Calculated properties

Cs2Zn3Se4 (Ibam) was studied in r²SCAN+rVV10, where its volume per atom equals 28.1 Å³/atom. Within PET-OMat-S (machine-learned potential), omega-Ti (-1% equibiaxial strain in (0001)) is found to have a volume per atom of 16.8 Å³/atom. In the lab, unstrained Ti (P63/mmc) shows a volume of 17.64 Å³/atom (diffraction). Within r²SCAN, KB2O3F (P321) is found to have a volume per atom of 11.5 Å³/atom. white tin (Sn) (+2.4% equibiaxial strain in (001)) was studied in WC, where its volume per atom equals 28.3 Å³/atom. Measurements on unstrained Sn (I41/amd) find a volume of 27.05 Å³/atom (diffraction). Within r²SCAN, Ca5Ge3 (I4/mcm) is found to have a volume per atom of 27.4 Å³/atom. When it is measured, the volume is 27.69 Å³/atom (diffraction). Within r²SCAN, NiAs-type AlP (P6_3/mmc) is found to have a volume per atom of 16.0 Å³/atom. Pb3Br4Cl10 (C2/m) was studied in r²SCAN+rVV10, where its volume per atom equals 29.8 Å³/atom. Cu (+1% strain applied along the [111] axis) was studied in EAM (force field), where its volume per atom equals 11.9 Å³/atom. Experimentally, unstrained Cu (Fm-3m) has a volume of 11.81 Å³/atom (diffraction). LaSeS (C2/m) was studied in r²SCAN, where its volume per atom equals 28.1 Å³/atom. Within r²SCAN, VZn3Ga3 (R-3m) is found to have a volume per atom of 15.5 Å³/atom. Zr4P5Se3 (P4mm) was studied in r²SCAN+rVV10, where its volume per atom equals 17.9 Å³/atom. Within SCAN, rock-salt CaTe (Fm-3m) is found to have a volume per atom of 32.5 Å³/atom. When it is measured, the volume is 31.93 Å³/atom (diffraction). rock-salt HfC (Fm-3m) (+1.5% uniaxial strain along [001]) was studied in PBEsol, where its volume per atom equals 12.3 Å³/atom. Within r²SCAN, tetragonal WO3 (P4/nmm) is found to have a volume per atom of 13.9 Å³/atom. In the lab, WO3 (P4/nmm) shows a volume of 13.83 Å³/atom (diffraction). PdCl2 (C2/c) was studied in HSE06+D3, where its volume per atom equals 23.1 Å³/atom. As measured, PdCl2 (Pnnm) has a volume of 23.33 Å³/atom (diffraction). Within r²SCAN, CoNiBeSi (R-3m) is found to have a volume per atom of 9.7 Å³/atom.